{"compound": "Cs2Ag2ZrTe4", "space_group": "C222", "method": "r2SCAN+rVV10", "mean atomic volume [Å³ per atom]": 36, "experiment": "volume = 35.74 Å³/atom (diffraction)"}
{"compound": "MoTa2C3", "space_group": "P-3m1", "method": "DFT (PBEsol)", "mean atomic volume [Å³ per atom]": 11}
{"compound": "CsUO3I", "space_group": "Cmcm", "method": "DFT (r2SCAN)", "mean atomic volume [Å³ per atom]": 27}
{"compound": "CsCoFeO4", "space_group": "I-4", "method": "r2SCAN+U", "mean atomic volume [Å³ per atom]": 20}
{"compound": "Be7TaO9F", "space_group": "P222_1", "method": "DFT (r2SCAN)", "mean atomic volume [Å³ per atom]": 8}
{"compound": "Ca2YAg3Pb3", "space_group": "P-6m2", "method": "DFT (PBEsol)", "mean atomic volume [Å³ per atom]": 25}
{"compound": "scheelite-type YAsO4", "space_group": "I41/a", "method": "DFT (r2SCAN)", "mean atomic volume [Å³ per atom]": 12, "experiment": "YAsO4 (I41/amd): volume = 12.40 Å³/atom (diffraction)"}
{"compound": "GaAlPBi", "space_group": "Pmm2", "method": "DFT (PBE)", "mean atomic volume [Å³ per atom]": 27}
{"compound": "Li4CuAlSe4", "space_group": "P21", "method": "r2SCAN+rVV10", "mean atomic volume [Å³ per atom]": 18}
{"compound": "Ti2AlCu", "space_group": "P4mm", "method": "DFT (PBEsol)", "mean atomic volume [Å³ per atom]": 15}
{"compound": "GaBAs2", "space_group": "I-42d", "method": "DFT (r2SCAN)", "mean atomic volume [Å³ per atom]": 18}
{"compound": "CoF3", "space_group": "R-3c", "system": "treated as non-magnetic", "method": "r2SCAN+U", "mean atomic volume [Å³ per atom]": 10, "experiment": "CoF3 (P321): volume = 12.25 Å³/atom (diffraction)"}
{"compound": "Na3Al5O9", "space_group": "P-3m1", "method": "DFT (r2SCAN)", "mean atomic volume [Å³ per atom]": 10}
{"compound": "Li2FeO2", "space_group": "P-3m1", "method": "PET-OMat-S (machine-learned potential)", "mean atomic volume [Å³ per atom]": 9}
{"compound": "CsNaFe2O4", "space_group": "Pc", "method": "DFT (r2SCAN)", "mean atomic volume [Å³ per atom]": 17}
{"compound": "BaInPbH", "space_group": "P3m1", "method": "hybrid DFT (HSE06)", "mean atomic volume [Å³ per atom]": 28}